Calculations on orthorhombic Cs2RbBr3 (Immm, No. 71) with r²SCAN+rVV10 shifted to the HSE06 gap yield a refractive index at long wavelengths of 1.61, an electronic permittivity of 2.61, a refractive index at 589 nm of 1.64, a birefringence at long wavelengths of 0.001, a birefringence at 589 nm of 0.001 and a Abbe number of 38. With DFT-HSE06, we obtain for orthorhombic Ca4Bi6O13 (Amm2, No. 38) an electronic permittivity of 4.72, a refractive index of 2.17, a birefringence of 0.196, a reflectance below the gap of 0.137 and an electronic polarisability of 49.5 Å³ per formula unit. Calculations on a Zr_Tm center in monoclinic Tm4O4(BO3)Cl (P2_1/c, No. 14) (reduced coordinates (0.07, 0.62, 0.41), position 4e) with r²SCAN with HSE06 band edges yield a unpaired electrons outside 4f shells (charge +1) of 0.00, a unpaired electrons outside 4f shells (charge 0) of 1, a unpaired electrons outside 4f shells (charge -2) of 1 and a unpaired electrons outside 4f shells (charge -3) of 0.00. With DFT-r2SCAN, we obtain for RbPbIrH6 (P3m1) a lowest optical phonon at the zone centre (negative if imaginary) of 57.55 cm⁻¹, a mean electronic relative permittivity of 4.683, a long-wavelength refractive index (mean over directions) of 2.164 and a birefringence (extraordinary less ordinary index) of -0.500. With DFT-r2SCAN, we obtain for hexagonal barium chloroarsenate (P6_3/m, No. 176) a volume of 17.9 Å³ per atom. Experiment gives it a volume of 17.79 Å³/atom (298 K, diffraction). With r²SCAN+rVV10, we obtain for monoclinic Rb6GaAs3 (P2_1/m, No. 11) an electrons per atom (filled shells, Rb 4p) of 6.0, a band centre from the valence band top (filled shells, Rb 4p) of -12.40 eV, an electrons per atom (filled shells, Ga 4s) of 1.1, a band centre from the valence band top (filled shells, Ga 4s) of -6.40 eV, an electrons per atom (filled shells, Ga 4p) of 2.0 and an electrons per atom (filled shells, As 4s) of 1.7. Calculations on TbRh2Ge2 (I4/mmm) with DFT-r2SCAN yield a percent change of axes for 1 percent of volume (a) of 0.34 and a percent change of axes for 1 percent of volume (c) of 0.33. Calculations on NaYBr4 (P2/m) with r²SCAN+rVV10 yield a mean electron mass of 1.20 electron masses. Calculations on orthorhombic BaB4Se7 (Pmn2_1, No. 31) (at T = 300 K) with DFT-r2SCAN yield a frequency below which heat is carried in 100 nm grains (50%) of 79 cm-1 and a frequency below which heat is carried in 100 nm grains (90%) of 192 cm-1. Calculations on rhombohedral Co2PtSn4 (R-3m, No. 166) with DFT-r2SCAN yield a nearest neighbours (Co–Sn) of 2.57 Å and a nearest neighbours (Co–Pt) of 2.66 Å. Calculations on ZrRu on Si(111) with DFT-r2SCAN yield an interface energy of 0.41 J/m². With DFT-r2SCAN, we obtain for the monoclinic Yb2Zn3Ge3 (010) surface (C2/m, No. 12) (terminated by Yb2Zn3Ge3 over Yb2Zn3Ge3) an outer atoms move out from slab middle (Yb) of -0.08 Å. With DFT-r2SCAN, we obtain for trigonal Ca6N3HBr2 (P-3m1, No. 164) a bulk modulus of 58 GPa. Calculations on gamma-tristrontium tungstate with DFT-r2SCAN yield a spontaneous polarisation of 7.6 μC/cm², a switching barrier upper bound of 18.8 meV/atom, a polar well depth upper bound of 1.2 meV/atom, an ideal switching field upper bound of 111 MV/cm and a non-polar reference's energy above the crystal of 1.2 meV/atom. Calculations on monoclinic Cs3FeO3 (P2_1/c, No. 14) with r²SCAN+U yield a mean electron mass of 0.77 electron masses. Calculations on orthorhombic Ni4B3 with DFT-r2SCAN (remark: without LO-TO splitting) yield a top optical phonon of 783 cm⁻¹.